## C$_{15}$H$_{18}$N$_{4}$O$_{2}$ (P$\bar{1}$)
r²SCAN+rVV10 results
energy of formation: -0.16 eV per atom

## Cs2BaPb2Te4 (C2/m)
DFT-PBEsol results
energy of formation: -0.90 eV per atom

## NiAs-type AuSn
rev-vdW-DF2 results
energy of formation: -0.18 eV per atom
experiment: formation enthalpy = -30.5 kJ/mol, or -0.158 eV/atom (hexagonal, 298 K)

## NbWRuCo$_{5}$ (Pmm2)
DFT-r2SCAN results
energy of formation: 0.04 eV per atom

## Sr2GeSe4 (P21/m)
DFT-HSE06 results
remark: doubtful: it includes the strain energy of another functional's geometry
energy of formation: -1.43 eV per atom

## Ba$_{4}$SbAs (P4/mmm)
DFT (LDA) results
energy of formation: -0.92 eV per atom

## ZrTa2O7 (I-4m2)
DFT-r2SCAN results
energy of formation: -3.27 eV per atom

## Mg$_{2}$Cu (Fm$\bar{3}$m)
WC results
energy of formation: 0.07 eV per atom
experiment: Mg2Cu (Fddd): formation enthalpy = -26.4 kJ/mol (powder, solution calorimetry in liquid tin)

## CaNb3Se6 (P63/mcm)
DFT-r2SCAN results
energy of formation: -1.31 eV per atom

## InGa$_{2}$AlSb$_{4}$ (P3m1)
DFT-HSE06 results
remark: doubtful: it includes the strain energy of another functional's geometry
energy of formation: -0.23 eV per atom

## FeNi$_{3}$ (I4/mmm)
DFT-PBEsol results
energy of formation: -0.07 eV per atom

## Sr$_{2}$Fe$_{4}$GeP$_{3}$ (Amm2)
DFT-r2SCAN results
energy of formation: -0.63 eV per atom